## Mg5ZnSe3Te3 [P3m1], -1.5% biaxial strain in the (11-20) plane
PET-MAD-S 1.6 (machine-learned potential) results
strain energy: 2.769 meV per atom
mean in-plane stress σ_∥ (positive = tensile): -0.989 GPa

## cubic magnesium oxide (100)/hexagonal beryllium oxide (10-10) junction
r2SCAN+rVV10 with HSE06 band edges results
VBM of MgO relative to BeO: 0.480 eV
CBM of MgO relative to BeO: -2.42 eV

## amorphous Te0.42Ge0.34Se0.24
r2SCAN+rVV10 results
remark: a learned potential made the glass; this method failed its lab check; its conductivities tend to be low
Allen–Feldman thermal conductivity κ_AF at T = 100 K: 0.125 W m⁻¹ K⁻¹
Allen–Feldman thermal conductivity κ_AF at T = 150 K: 0.131 W m⁻¹ K⁻¹
Allen–Feldman thermal conductivity κ_AF at T = 200 K: 0.133 W m⁻¹ K⁻¹
Allen–Feldman thermal conductivity κ_AF at T = 250 K: 0.134 W m⁻¹ K⁻¹
Allen–Feldman thermal conductivity κ_AF at T = 400 K: 0.135 W m⁻¹ K⁻¹
Allen–Feldman thermal conductivity κ_AF at T = 500 K: 0.136 W m⁻¹ K⁻¹

## SrCa3Hf4Sb8 [R-3m]
DFT-HSE06 results
density of electronic states g(E) within roughly 0.4 eV on either side of the Fermi level: 0.158 states/eV per atom

## B2S3 (boron sulfide) [Cmc21], +1% uniaxial deformation along [100]
DFT (LDA) results
V/N: 13.7 A^3/atom
expt.: unstrained B2S3 (P21/c): volume 20.04 Å³/atom (diffraction)

## Te4As3PI4 [P3m1]
HSE06+D3 results
calculated energy band gap: 1.38 eV

## fluorite-type platinum dialuminide [Fm-3m]
PBEsol + SOC results
T_c assuming an effective Coulomb repulsion μ* of 0.10: 0.64 K
T_c assuming an effective Coulomb repulsion μ* of 0.16: 0.00 K

## Sr2Sn(OH)8 [P21/c]
r2SCAN+rVV10 results
number of 1s electrons per hydrogen atom in filled states: 0.3
band center ε_1s − E_VBM of occupied H states: -4.84 eV